DFT results

Formula; Symmetry; System; Method; Remark; Result; lab value
SrAl2Si2; P-3m1; -; r²SCAN; -; heat of formation -0.4 eV per atom; -
CaZn5; P6/mmm; on the lattice of CaCu5; GGA-PBEsol; -; resistivity ρ at 300 K 8 uOhm cm; -
AcAlF6; R-3, #148; -; HSE; -; theoretical min. direct gap 10.25 eV; -
B2 CoAl; Pm-3m; +2.25% uniaxial strain along [110], other dimensions held; GGA-PBEsol; doubtful; average v_F 2.865 10⁵ m/s; -
Ba10O; P-4, #81; spin-restricted; r²SCAN; -; heat of formation -0.5 eV per atom; -
calcium hydride iodide (CaHI); P4/nmm, #129; -; HSE; -; theoretical min. direct gap 4.48 eV; -
PaRuSn; Pnma, #62; -; GGA-PBEsol; -; "crystal density 12.06 g cm⁻³; density of states at the Fermi level 1.01 per eV per atom"; -
Ra2P2Se6; P21/c, #14; -; r2SCAN+rVV10; -; "mean refractive index change per unit pressure 58.74 10⁻³ per GPa; maximum stress-optic constant C 37.81 per TPa; maximum acousto-optical figure of merit n⁶p²/(ρv³) for longitudinal sound waves 159.9 10⁻¹⁵ s³/kg; maximum n⁷p²/(ρv) for Brillouin scattering 1772.9 10⁻⁹ m² s/kg"; -
CoNiP4; P21/c, #14; -; r²SCAN; -; average volume per atom 13 Å³/atom; -
Ti3O4F4; P-4m2; -; r2SCAN+rVV10; -; magnetic moment per atom 0.0 Bohr magnetons per atom; -
Be2C; Fm-3m; -; GGA-PBEsol; -; "Voigt–Reuss–Hill shear modulus 238.4 GPa; isotropic Young's modulus in the Voigt–Reuss–Hill (VRH) scheme 517.0 GPa; elastic stiffness coefficient c11 583.1 GPa; elastic stiffness coefficient c12 19.38 GPa; elastic stiffness coefficient c44 213.1 GPa"; Young's modulus 350 GPa
Al3BN2P2; P-4m2; +2.4% uniaxial strain along [001]; r²SCAN; -; "E(ε) − E(0) 3.604 meV atom⁻¹; σ (uniaxial, tension positive) 3.949 GPa"; -
HfSiTe4; Cmc21, #36; -; r2SCAN+rVV10; -; "theoretical Kane energy E_P of the lowest direct interband transition 0.05 eV; theoretical absorption onset offset E_onset − E_g 0.45 eV"; -
Hg3Au2S4; I222; -; r2SCAN+rVV10; -; "crystal density 8.45 g cm⁻³; cohesive energy E_c 2.61 eV per atom"; -
CuAu-ordered InGaP2; P-4m2, #115; +3% biaxial strain parallel to (001); LAK; -; theoretical bandgap energy 1.4 eV; unstrained Ga0.5In0.5P (alloy, F-43m): band gap 1.9 eV (298 K, direct, random alloy (disordered Ga/In))
Sn2GeSi; P-4m2, #115; -1% biaxial strain parallel to (001); GFN1-xTB (tight binding); -; lowest Γ-point phonon frequency excluding acoustic modes (imaginary reported as negative) 17.28 cm⁻¹; -
rock-salt scandium phosphide; Fm-3m, #225; -; GGA-PBE; -; "VRH Poisson's ratio 0.230; longitudinal sound speed in the polycrystalline material 7.426 km s⁻¹; polycrystalline shear wave velocity 4.396 km s⁻¹; θ_D from elastic constants 545.4 K"; -
Y2Cr2O7; I41/a, #88; -; HSE; -; average volume per atom 11 Å³/atom; -
CsAu2TaSe4; P2; -; r²SCAN; -; magnetic moment per atom 0.0 Bohr magnetons per atom; -
Sb3AsO6; R-3m, #166; -; r2SCAN+D4; -; average volume per atom 17 Å³/atom; -
zirconium trisulfide (ZrS3); P21/m, #11; -; HSE06+D3; -; "theoretical min. direct gap 2.01 eV; crystal density 3.93 g cm⁻³; E_compound − E_competing phases -126 meV atom⁻¹"; smallest direct gap 2.57 eV (ZrSe3 type, single crystal, E perpendicular to b, optical absorption), density 3.82 g/cm³
MgAl2Te4; I-4, #82; -; r2SCAN+rVV10; -; average volume per atom 32 Å³/atom; -
L21 ScAu2Al; -; -; r2SCAN+rVV10; -; average volume per atom 17 Å³/atom; -
β-tin; -; +2.4% biaxial strain parallel to (001); PBE+D3(BJ); -; "density of states within about 0.2 eV of the Fermi energy 0.492 states/eV per atom; average v_F 12.83 10⁵ m/s; Drude plasma energy ħω_p averaged over directions 9.142 eV; intraband plasma energy for polarisation parallel to the basal plane 9.431 eV; ω_p ∥ c 8.534 eV; ρ_0λ averaged over transport directions 8.118 10⁻¹⁶ Ω m²"; -
Li2CuBr2Cl; P3m1; -; r2SCAN+rVV10; -; magnetic moment per atom 0.0 Bohr magnetons per atom; -
LaPb3; Pm-3m, #221; under an applied pressure of 4 GPa; PET-OMAD-S (machine-learned potential); -; compression modulus 65 GPa; -
HoTl2In5; P4/mmm; -; r²SCAN; -; "crystal density 9.02 g cm⁻³; density of states at the Fermi level 0.45 per eV per atom"; -
YHg3; P63/mmc; -; r2SCAN+rVV10; -; magnetic moment per atom 0.0 Bohr magnetons per atom; -
Na2SnI4; Cmcm, #63; -; r2SCAN+rVV10; -; "crystal density 4.30 g cm⁻³; E_compound − E_competing phases 18 meV atom⁻¹; cohesive energy E_c 2.70 eV per atom"; -
Nowotny–Juza lithium zinc phosphide; -; -; LDA; -; theoretical bandgap energy 1.3 eV; band gap 2.04 eV (optical measurement at room temperature)
K2HgTiO4; Amm2, #38; -; HSE; -; theoretical bandgap energy 2.3 eV; -
AlPBr5Cl3; R3; -; r2SCAN+D4; -; theoretical min. direct gap 2.53 eV; -